First-principles data

r²SCAN run on Al2CoTa3C [No. 227] finished: bulk modulus B = 229 GPa
r²SCAN+U run on TiFe3O6 [No. 1] finished: bulk modulus B = 201 GPa
r²SCAN run on MoPt2-type Ni2Cr finished: bulk modulus B = 182 GPa
r²SCAN run on SrRhPt [Imma] finished: bulk modulus B = 128 GPa
r²SCAN run on Sr2Mg3Pd2 [C2/m] finished: bulk modulus B = 42 GPa
r²SCAN run on Sn7Cu2La6 [No. 12] finished: bulk modulus B = 62 GPa
r²SCAN run on SnRhIn6Cu8O16 [No. 1] finished: bulk modulus B = 133 GPa
r²SCAN run on La2Rh3Ga [R-3m] finished: bulk modulus B = 121 GPa
r²SCAN run on Cd3Hg2Se4Te [Imm2] finished: bulk modulus B = 48 GPa
r²SCAN run on double perovskite TiCa2SiO6 finished: bulk modulus B = 218 GPa [measured: bulk modulus 188 GPa (ultrasonic interferometry)]
r²SCAN run on Cs2SrPuO6 [Fm-3m] finished: bulk modulus B = 67 GPa
r²SCAN+rVV10 run on C6H6 (benzene) [No. 61] finished: bulk modulus B = 10 GPa